YFeCo3B (P6/mmm) was studied in DFT (r2SCAN) (remark: Frozen waves, with the older PAW data and other k-points and smearing, don't reproduce the mode at 39 cm⁻¹, so its frequency and any shift are doubtful), where its bulk modulus (K) equals 161 GPa. V6O13 (C2/m) was studied in r2SCAN+U (remark: In frozen waves, with the same functional and other k-points, the mode nearest to the one at 219i cm⁻¹ lies at 199i, so that frequency is doubtful), where its bulk modulus (K) equals 175 GPa. tetragonal calcium titanium trioxide (I4/mcm) was studied in DFT (r2SCAN), where its bulk modulus (K) equals 188 GPa. Measurements on CaTiO3 (Pnma) find a bulk modulus of 175 GPa (ultrasonic interferometry).